- Rh₂AsO₆ (No. 136): DFT (r2SCAN) average volume per atom 10 A^3/atom
- cubic CsPbCl3 (Pm-3m), -1% biaxial strain in the (001) plane: SCAN average volume per atom 35 A^3/atom; vs measured: unstrained CsPbCl3 (Pm-3m): volume = 35.22 Å³/atom (diffraction)